formula, symmetry, system, theory, remark, energy of formation [eV per atom], observed
trigonal BaNbAs₂O₈, "P3̄m1, no. 164", -, DFT (r2SCAN), -, -2.10, -
inverse Heusler Fe₂CoSi, -, -, r²SCAN+rVV10, -, -0.33, -
CuZn2(AsO4)2, P-1, -, DFT (r2SCAN), -, -1.40, -
hexagonal YNiP, "P6̄m2, no. 187", -, DFT (r2SCAN), -, -1.33, -
Sn5SSe2Te2, R3m, -, LAK, doubtful: it includes the strain energy of another functional's geometry, -0.24, -
tetragonal SrLaRh₅As₂, "P4/mmm, no. 123", -, DFT (r2SCAN), -, -0.75, -
Cu₂.₂₅Ag₀.₇₅AsS₄, "Pmn2₁, no. 31", random-alloy phase, DFT (r2SCAN), -, -0.23, -
orthorhombic Ti₅Ag, "Cmmm, no. 65", -, DFT (r2SCAN), -, 0.04, -
FeAl, Pm-3m, -, HSEsol, -, -0.16, formation enthalpy -50 kJ/mol (thermochemical measurement)
RbCN, Pmmn, -, DFT (PBEsol), -, -0.23, RbCN (Fm-3m): formation enthalpy -117 kJ/mol (298.15 K)
tetragonal Y₂Cu₃Ag, "P4mm, no. 99", -, DFT (r2SCAN), -, -0.16, -
tetragonal Co₄NiIr₄, "I4/mmm, no. 139", -, DFT (r2SCAN), -, 0.04, -